When Os2Pa in I-42d, No. 122 is calculated with PBEsol, Reuss's bound at 300 K, the BR (300 K, PBEsol) is 248 GPa.
We ran DFT-PBEsol on Cd2Si2Sr in I4/mmm, No. 139 and found that its ρ is 5.582 g/cm3, its mean distance to the closest neighbouring atom is 2.710 angstrom, its length of lattice vector a is 4.507 angstrom, its unit-cell edge length c is 10.80 angstrom and its ⟨d⟩ from the Si site to its 5 NNs is 2.646 angstrom.
When lithium metagermanate (Li2GeO3) in Cmc2_1, No. 36 (biaxially strained by -2.4% in the (001) plane) is calculated with PBEsol+D3, the computed direct gap Eg,dir is 3.813 eV. In experiments on unstrained Li2GeO3 (Cmc21), the optical gap is 6.0 eV.
We ran DFT-r2SCAN on CsIrSn4 in I4/mcm, No. 140 and found that its ρ is 6.87 g/cm3, its cohesive energy Ec is 3.72 eV atom⁻¹ and its N(EF) is 0.17 per eV per atom.
We ran DFT-PBE on CNTaTi in P4/mmm, No. 123 (using the TiHfCN cell parameters) and found that its density of states N(E) averaged over approximately EF ± 0.2 eV is 0.382 states/eV per atom and its average electron speed at the Fermi level is 7.332 10⁵ m/s.
When Sc2TcZn in Fm-3m, No. 225 is calculated with DFT-PBEsol, the electrical resistivity of a square nanowire 8 nm wide at room temperature is 31.5 μΩ cm.
We ran r²SCAN with independent particles and HSE06's gap on K4SeS in R-3m and found that its independent-particle electronic dielectric constant is 3.16, its Abbe number is 12.0, its polarization-dependent absorption edge shift is 0.09 eV, its theoretical maximum solar cell efficiency for a film 500 nm thick is 2.6 % and its abs. coeff. (589 nm) is 0.00 per μm.
We ran DFT-PBE on NiAs-type TiSe in P63/mmc and found that its modulus of elasticity in shear is 69 GPa and its E is 173 GPa.
We ran DFT-r2SCAN on CaP6 in Pm-3m, No. 221 and found that its E_form is 0.66 eV atom⁻¹.
When rock-salt zirconium mononitride (biaxially strained by +3.6% in the (001) plane) is calculated with LDA+SOC, the density of states N(E) averaged over approximately EF ± 0.2 eV is 0.344 states/eV per atom and the average electron speed at the Fermi level is 9.801 10⁵ m/s.
When Ge2Pt2Zn in P-3m1, No. 164 is calculated with DFT-r2SCAN, the V/N is 16.8 Å³ per atom.
We ran DFT-r2SCAN on BiF6NaTl2 in Fm-3m, No. 225 and found that its ρ is 6.99 g/cm3, its energy above the convex hull of competing phases is 38 meV/atom and its cohesive energy Ec is 3.65 eV atom⁻¹.
We ran r²SCAN+rVV10 on a (110)-oriented surface of Cl6InLiTl2 in Fm-3m, No. 225 and found that its surface semi-local DFT electron affinity (EA) is 4.15 eV and its surface semi-local DFT ionization potential (IP) is 7.79 eV.
When K3O12Os4 in P4/mmm, No. 123 is calculated with DFT-r2SCAN, the V/N is 12.0 Å³ per atom.
We ran DFT-PBEsol on GaHf2 in I4/mcm, No. 140 and found that its computed energy gap is 0.00 eV. When it is measured, the band gap is 0 eV (C16 (Al2Cu type), a metal, no gap).
We ran PBEsol0 on AsBi4BrO4 in C2/m, No. 12 (at 2 GPa) and found that its computed direct gap Eg,dir is 1.297 eV.
When Cu2GeSe3 in Cc is calculated with DFT-PBE, the E_form is -0.24 eV atom⁻¹. Measurements on it find a formation enthalpy of -170 kJ/mol (at 298 K, by electromotive force measurements).
We ran DFT-PBEsol on indium oxide fluoride (InOF) in R-3m, No. 166 and found that its computed direct gap Eg,dir is 1.788 eV.
We ran r²SCAN+U on BiFeO6Te in P-31c, No. 163 and found that its V/N is 13.1 Å³ per atom.
We ran linear response in PBEsol on H4RhTi3 in P4/mmm, No. 123 and found that its EPC constant λ is 0.42.
We ran DFT-PBE on the H3CO–Si–Si(O)–PH2 dimer structure (applied strain: +1%) and found that its sum of the strain and steric energies is 1.07 eV per dimer and its ionization energy (IE) is 4.32 eV.
When YAgSb2 in P4/nmm is calculated with PET-OMAD-S (machine-learned potential), the C44 is 38.93 GPa, the νH is 0.288, the polycrystalline longitudinal sound velocity is 3.877 km s⁻¹, the aggregate shear-wave velocity VS is 2.115 km s⁻¹ and the Debye characteristic temperature from elastic data is 245.4 K.
When S4TaY in P2/c, No. 13 is calculated with DFT (LDA), the V/N is 20.5 Å³ per atom.
We ran DFT-PBE on NaCl-type barium monoselenide and found that its bulk elastic modulus is 36 GPa. Measurements on it find a bulk modulus of 36 GPa (NaCl type, mean cation polyhedral modulus, equals crystal's by symmetry).